Tables give the ionization energy of rhodium (Rh) as 7.46 eV. What is the ionization energy of polonium (Po)? It is 8.42 eV. For gadolinium (Gd), the ionization energy is 6.15 eV. The ionization energy of the selenium (Se) atom is 9.75 eV.